triclinic sodium orthosilicate (Na4SiO4) (space group P-1) by DFT-PBE => net spin moment 0.00 μB/atom
cubic copper chromite by DFT-r2SCAN (remark: doubtful) => electronic density of states near the Fermi level (within about 0.4 eV) 0.470 states/eV per atom, spin polarisation of the electronic states near the Fermi level 99.79 %
LiZnN (space group F-43m) by diffusion Monte Carlo on cohesion (with LDA's fixed nodes) => E_coh (DMC) 3.00 eV atom⁻¹
tetragonal CuNaTe (space group P4/nmm) by DFT-r2SCAN => volume 22.5 Å³/atom [measured: volume 22.73 Å³/atom (diffraction)]
Fe3VO6 (space group R-3), transition: Curie by r2SCAN+U fit to orders => θCW (fit to energies of magnetic configurations) -845 K, spin-wave bandwidth (total-energy mapping method) 219 meV, magnon stiffness by total-energy mapping analysis 1131 meV Å²
monoclinic Nb2MnO7 (space group C2/c) by r2SCAN+U => heat of formation -2.60 eV atom⁻¹
ScGaS3, sheet, two layers, parallel, S over Ga by DFT (LDA) (remark: doubtful: the k-mesh, or the interpolation on it, may be too coarse) => work function φ 3.94 eV
trigonal WSi2C3 (space group P3m1) by DFT-PBEsol => electronic density of states near the Fermi level (within about 0.2 eV) 0.262 states/eV per atom, direction-averaged Drude plasma frequency 2.848 eV, bare in-plane plasma frequency ωp,ab 3.235 eV, Drude plasma frequency for light polarized along c 1.843 eV, bulk resistivity × MFP, directional mean 23.11 10⁻¹⁶ Ω m², in-plane ρλ product 18.13 10⁻¹⁶ Ω m²
trigonal Mn3La2O9 (space group P-3m1), species: H2O by DFT-r2SCAN => energy released on H2O uptake 0.80 eV per molecule, gravimetric H2O uptake in the first step 9.2 %
CaSi2 (space group I4/mmm) by optB88-vdW => electronic density of states near the Fermi level (within about 0.2 eV) 0.415 states/eV per atom, average Fermi velocity 6.085 10⁵ m/s
tetragonal TlMn2AsS (space group I4mm) by DFT-r2SCAN => heat of formation -0.62 eV atom⁻¹
LiSi8 (space group Amm2) by DFT-r2SCAN => volume 18.4 Å³/atom
cubic AlCu3S4 (space group P-43m) by anisotropic Eliashberg theory in PBEsol => superconducting transition temperature from anisotropic Eliashberg theory 0.0 K
rhombohedral Al3Ba3SiGe2 (space group R32) by DFT-PBE => calculated energy gap 0.00 eV
tetragonal HgAg2GeS4 (space group I-4) by DFT-PBEsol => harmonic mean of the directional hole effective masses 0.167 m0
InGa2AlSb3As (space group Cm) by PET-OMAD-S (machine-learned potential) => G_Hill 25.55 GPa, Young's modulus (Voigt–Reuss–Hill average) 65.12 GPa, highest zone-center phonon frequency of the computed cell 322.9 cm^-1, energy of mixing ΔE_mix (reference states: InGa2AlSb4 and InGa2AlAs4, both in space group Cm) 31.22 meV atom⁻¹, Poisson's ratio (Voigt–Reuss–Hill average) 0.274, empirical Vickers hardness estimate 3.858 GPa